| formula | cell volume [Å³], measured |
|---|---|
| CuC6O4N6H4 (C2/m, 84 atoms per cell, 298 K, diffraction) | 1020 |